Computed values

We ran DFT (r2SCAN) on Ba₂SnF₈ (space group C2/m) and found that its energy above hull is 35 meV/atom, its cohesive energy is 4.86 eV/atom, its density is 4.48 g/cm³ and its formation energy with spin-orbit coupling is -3.554 eV/atom.
We ran DFT (r2SCAN) on Rh₄Zn₂GaGe (space group P4/mmm) and found that its mean Bader charge (Rh) is -0.55 e, its mean Bader charge (Zn) is 0.54 e, its mean Bader charge (Ga) is 0.65 e and its mean Bader charge (Ge) is 0.46 e.
We ran DFT (r2SCAN) on Mg₃MnIr₂ (space group Fd-3m) and found that its sizes of spin moments (with spin-orbit coupling, Mn) is 3.34 μB.
We ran r2SCAN+rVV10 on Pd₂SbTe₂ (space group P6₃/mmc) and found that its electrons per atom (filled shells, Te 5s) is 1.9, its band centre from the Fermi level (filled shells, Te 5s) is -11.51 eV, its electrons per atom (filled shells, Te 5p) is 4.1 and its band centre from the Fermi level (filled shells, Te 5p) is -3.25 eV.
We ran HSE06+D3 on a sheet of TiSn₃S₇Se (space group Pm) (2-layer slab) and found that its cleavage energy is 0.24 J/m².
We ran r2SCAN+rVV10 on KLiNpSe3 (space group P21/m) and found that its electron mass (along b) is 5.5 m_e.
When ZrTiVO (space group Immm) is calculated with DFT (r2SCAN), the volume is 14.0 Å³ per atom.
As measured, GaTaO4 (P2/c) has a band gap of 4.61 eV (powder, diffuse reflectance). When gallium orthotantalate (space group Pna2₁) is calculated with hybrid DFT (HSE06), the calculated band gap is 4.90 eV.
When ZrFe₆Ge₆ (space group P6/mmm) is calculated with DFT (r2SCAN) (remark: may be too low, without LO-TO splitting), the highest phonon frequency is 323 cm-1.
We ran r2SCAN + spin-orbit coupling on C₈H₁₁N₃O₄ (space group P2₁) and found that its r2SCAN gap with the coupling is 3.15 eV.
When CsNa₂(CO₃)₂ (space group C2/m) is calculated with DFT (r2SCAN), the net magnetic moment is 0.09 μB per atom.
We ran DFT (r2SCAN) on IrP₃O₉ (space group Cc) and found that its volume is 12.1 Å³ per atom.
When MnFe₃PtNi₃ (space group Imm2) is calculated with DFT (r2SCAN), the formation energy is -0.19 eV per atom.
When Ta₃Mn₂Rh (space group P4/mmm) is calculated with DFT (r2SCAN), the states at Fermi level with spin-orbit coupling is 0.59 per eV per atom and the cohesive energy with spin-orbit coupling is 5.90 eV/atom.
We ran DFT (r2SCAN) on CoGaAl (space group Pnma) (remark: metallic, and in good metals electrons carry most of the heat) and found that its electronic thermal conductivity by Wiedemann Franz at 300 K is 41 W/(m K), its bulk over shear modulus is 1.68, its longitudinal sound speed is 5.94 km/s, its transverse sound speed is 3.42 km/s, its mean sound speed is 3.80 km/s, its Debye temperature is 462 K and its minimum lattice thermal conductivity is 1.2 W/(m K).
When a Ga_Ge center in α-PbO2-type germanium oxide is calculated with hybrid DFT (HSE06) (remark: further charges may be stable), the transition level above valence band (0/-1) is 0.78 eV and the transition level below conduction band (0/-1) is 3.20 eV.
When SrAgAuZn (space group R3m) is calculated with DFT (r2SCAN), the interband ε2 (0.5 eV) is 67, the interband ε2 (0.75 eV) is 50, the interband ε2 (1 eV) is 26, the interband ε2 (1.25 eV) is 18, the interband ε2 (1.5 eV) is 11 and the interband ε2 (2 eV) is 6.1.
We ran r2SCAN + spin-orbit coupling on Sn₄TeS₃ (space group Pm) (remark: The undoped crystal's own electrons and holes change the coefficient by 10 μV/K or more up to 10¹⁸ per cm³ at 600 K and up to 10¹⁹ at 900 K, and the second set's often at heavier doping and lower temperature too. Those values hang on the gap, and on giving electrons and holes the same relaxation time. r2SCAN usually makes a gap too narrow. HSE06 gives these bands a gap of 0.66 eV) and found that its undoped Seebeck coefficient (third, 300 K) is -948 μV/K, its undoped Seebeck coefficient (third, 600 K) is -632 μV/K and its undoped Seebeck coefficient (third, 900 K) is -538 μV/K.
We ran DFT (r2SCAN) on MnPd₅Zn₂ (space group I4/mmm) and found that its volume is 14.4 Å³ per atom.
We ran r2SCAN+rVV10 on K₄HfSe₄ (space group P4₂/nmc) and found that its volume is 34.0 Å³ per atom.
When Sr₂YGaS₅ (space group Cmc2₁) is calculated with DFT (r2SCAN), the field gradient Vzz (Y) is -1.02 ×10²¹ V/m², the field gradient's asymmetry (Y) is 0.77, the field gradient Vzz (Ga) is -5.21 ×10²¹ V/m², the field gradient's asymmetry (Ga) is 0.51, the quadrupole coupling size (Ga) is 21.5 MHz and the highest NQR line (Ga) is 11.2 MHz.
When the In₀.₂₅Ga₀.₇₅As₀.₆₈₇₅Sb₀.₃₁₂₅/In₀.₁₂₅Al₀.₈₇₅As₀.₆₈₇₅Sb₀.₃₁₂₅ heterojunction, strained to InP (001) is calculated with HSE06 + spin-orbit coupling, the electron barrier from the first layer into the second is 0.614 eV, the hole barrier from the first layer into the second is 0.420 eV, the calculated first layer's gap is 0.550 eV and the calculated second layer's gap is 1.584 eV.
We ran DFT (r2SCAN) on a Va_Ru× center in C14 ScRu₂ (6h position, fractional coordinates 0.83, 0.66, 0.25, under ruthenium-rich conditions) and found that its formation energy is 1.60 eV.
We ran G0W0@r2SCAN on Ba₂PtZn (space group Amm2) (start: r²SCAN) and found that its lifetime of electrons at 2 eV by G0W0 is 2.5 fs, its inelastic mean free path of electrons at 2 eV by G0W0 is 1.03 nm, its lifetime of holes at 2 eV by G0W0 is 4.9 fs, its inelastic mean free path of holes at 2 eV by G0W0 is 1.1 nm and its inelastic mean free path of electrons at 5 eV by G0W0 is 0.4 nm.